| crystal | space group | case | theory | remark | result | expt. |
|---|---|---|---|---|---|---|
| BeSb2 (112) surface | P41212, no. 92 | - | r2SCAN meta-GGA | - | surface energy 0.6 J/m2 | - |
| In3GaO6 | Cmc21, no. 36 | conduction-band electrons | HSE06+SOC | - | Seebeck coefficient at 900 K (doping 1e+18 per cm³) -440 μV/K; Seebeck coefficient at 900 K (doping 1e+19 per cm³) -247 μV/K; Seebeck coefficient at 900 K (doping 1e+20 per cm³) -91 μV/K | - |
| C8H4N2O2 | P21/c, no. 14 | - | r²SCAN+rVV10 | - | mean on site force constant (C) 809 N/m; mean on site force constant (H) 229 N/m; mean on site force constant (O) 492 N/m; mean on site force constant (N) 611 N/m | - |
| Y2Ir5InSi2 | P4/mbm, no. 127 | - | r2SCAN meta-GGA | - | field gradient Vzz (Si) -1.52 ×10²¹ V/m² | - |
| Y6ScInN8 | C2/m | +1% biaxial strain in the (001) plane | DFT (PBEsol) | - | energy relative to the unstrained cell 3.029 meV/atom; mean in-plane stress, positive in tension 3.627 GPa | - |
| corundum (alumina) | - | Rh on the Al site (Rh_Al), in the growth limit that most favours this defect | r²SCAN with HSE06 band edges | further charges may be stable | formation energy with Fermi level in mid gap 0.81 eV | - |
| Cd2SnSiP4 | I-4, no. 82 | calculated at 600 K | r2SCAN meta-GGA | - | lattice thermal conductivity (a) 5.4 W/(m K); lattice thermal conductivity (b) 5.4 W/(m K); lattice thermal conductivity (c) 4.8 W/(m K) | - |
| dicobalt silicide | Fm-3m, no. 225 | (001)-plane biaxial strain: -2% | PET-OMat-S (machine-learned potential) | - | lowest optical phonon at the zone centre (negative if imaginary) 228.6 cm⁻¹ | - |
| Ba2NbO(PO4)2F | P21 | - | HSE06 hybrid DFT | - | calculated least direct gap 4.83 eV; calculated band gap with spin-orbit coupling 4.83 eV | - |
| Ge5SSe2Te2 | R3m, no. 160 | - | PET-OMAD-S (machine-learned potential) | - | lowest optical phonon at the zone centre (negative if imaginary) 40.94 cm⁻¹ | - |
| brannerite-type magnesium metavanadate | - | element: V | r²SCAN+U | - | field gradient Vzz at V 5.64 10²¹ V/m²; asymmetry η of the gradient at V 0.38; quadrupole coupling of ⁵¹V 7.09 MHz; frequency of ⁵¹V's highest NQR line 1.50 MHz | - |
| K3Ce3HfSe8 | R-3m, no. 166 | - | r²SCAN+rVV10 | - | volume 32 Å³/atom | - |
| Cs2NpTe3 | Cmcm | - | r²SCAN+rVV10 | - | formation energy -1.2 eV/atom | - |
| Bi2WO6 | Pca21 | - | r2SCAN meta-GGA | - | density 9.28 g/cm³; energy above competing phases -44 meV/atom; cohesive energy 5.13 eV/atom | density = 9.5 g/cm³ |
| ZnAlCrS4 | P3m1, no. 156 | - | r2SCAN meta-GGA | the magnetic order is undecided | largest atomic moment 2.85 μB; magnetisation 0.26 T; lead of parallel spins over the best other order 0.0 meV per magnetic atom | - |
| V3FePt12 | P4/mmm, no. 123 | - | r2SCAN meta-GGA | - | magnetisation 0.45 T; spin polarisation at Fermi level 42 % | - |
| BaMg2Au2 | I4/mmm, no. 139 | - | PBEsol+SOC | - | resistivity rise at 300 K 0.35 % per K; resistivity at 77 K 3.7 μΩ cm; resistivity of 8nm wire along best of three axes at 300 K 30 μΩ cm; current weighted mean free path at 300 K 9.8 nm; Drude lifetime at 300 K 14 fs; electronic thermal conductivity by Wiedemann Franz at 300 K 41 W/(m K) | - |
| KBiP4O12 | P21/c, no. 14 | - | r2SCAN meta-GGA | - | electron density of states mass 5.3 m_e; effective density of conduction states at 300 K 3e+20 per cm³; distance to the next conduction band 0.00 eV; hole mass 3.8 m_e; hole density of states mass 5.2 m_e; effective density of valence states at 300 K 3e+20 per cm³ | - |
| Mg2CdTe3 | Cc | Cd on Te's site, site 4a at 0.37 0.09 0.12, in the growth that favours it most | r²SCAN+rVV10 with HSE06 band edges | - | formation energy with Fermi level at valence band top (charge +2) 0.12 eV; formation energy with Fermi level at valence band top (charge +1) 1.36 eV; formation energy with Fermi level at valence band top (charge 0) 2.61 eV; formation energy with Fermi level at valence band top (charge -1) 4.86 eV; formation energy with Fermi level at valence band top (charge -2) 7.65 eV; formation energy with Fermi level at valence band top (charge -3) 11.07 eV | - |
| KNd(CO3)2 | Pmn21, no. 31 | - | r2SCAN meta-GGA | - | hole mass (along b) 1.8 m_e | - |
| La7GdO12 (011) surface | I212121, no. 24 | top layer Gd, then 3 O and, on the other side, top layer LaO2, then O, 2 La, O, LaO2 and La4O6 | r2SCAN meta-GGA | - | mean surface energy 0.96 J/m²; filled surface states above valence top 0.34 eV; empty surface states below conduction bottom 0.43 eV; mean tensile surface stress averaged over directions 0.1 N/m | - |
| NaDySe2 | R-3m | at 600 K | r²SCAN+rVV10 | - | frequency below which heat is carried in 100 nm grains (50%) 68 cm-1; frequency below which heat is carried in 100 nm grains (90%) 139 cm-1 | - |
| ZrAlSe | P4/nmm, no. 129 | - | SevenNet-0 (machine-learned potential) | - | lowest optical phonon at the zone centre (negative if imaginary) 75.51 cm⁻¹ | - |
| tetragonal yttrium oxyfluoride | - | vanadium on the Y site | DD-RSH-CAM | - | transition level above valence band (+2/+1) 0.83 eV; transition level below conduction band (+2/+1) 7.58 eV; transition level above valence band (+1/0) 2.85 eV; transition level below conduction band (+1/0) 5.56 eV; transition level above valence band (0/-1) 4.68 eV | - |
| FePd5 | P4/mmm, no. 123 | - | SevenNet-l3i5 (machine-learned potential) | - | shear modulus (Hill average) 45.62 GPa; Young's modulus (Hill average) 125.4 GPa; elastic constant C11 261.9 GPa; elastic constant C12 88.13 GPa; elastic constant C13 152.9 GPa; elastic constant C33 187.3 GPa | - |
| NbTeS4 | P21/c | - | r2SCAN meta-GGA | - | ratio of the second-greatest to the greatest of the three principal plasma energies 0.66; share of sunlight that a flat surface absorbs 59 %; transmittance of daylight through a film 10 nm thick 73 %; plasmonic quality −ε1/ε2 at 633 nm 0.00; reflectance at 633 nm 37 %; contrast of the reflectance between polarisations at 633 nm 48 points | - |
| post-perovskite magnesium metagermanate | - | - | HSE06 hybrid DFT | - | calculated band gap 4.7 eV | MgGeO3 (Pbca): optical gap = 5.68 eV (polycrystal, 295 K, diffuse reflectance) |
| LaMgMnSnO6 | Pc, no. 7 | - | r²SCAN+U | - | elastic constant (C11) 272 GPa; elastic constant (C12) 129 GPa; elastic constant (C13) 106 GPa; elastic constant (C22) 280 GPa; elastic constant (C23) 93.2 GPa; elastic constant (C33) 167 GPa | - |
| Ca3Mg4Zn4 | Immm, no. 71 | - | r2SCAN meta-GGA | - | resistivity times mean free path along worst axis 21.1 ×10⁻¹⁶ Ω m² | - |
| BaEu6H2Si3B6O26 | P6mm, no. 183 | - | r²SCAN and HSE06 | has imaginary modes | electronic permittivity 3.30; refractive index 1.82; birefringence 0.046; reflectance below the gap 0.084; electronic polarisability 49.6 Å³ per formula unit; highest polar longitudinal frequency 3654 cm-1 | - |
| WTeS on WSeTe | - | - | HSE06 with r²SCAN's spin-orbit shift | - | calculated lower sheet's gap 1.49 eV; calculated upper sheet's gap 1.65 eV | - |
| LaZnGe | P-6m2 | - | r2SCAN meta-GGA | - | mean Bader basin volume (La) 23.8 Å³; mean Bader basin volume (Zn) 19.6 Å³; mean Bader basin volume (Ge) 26.2 Å³ | - |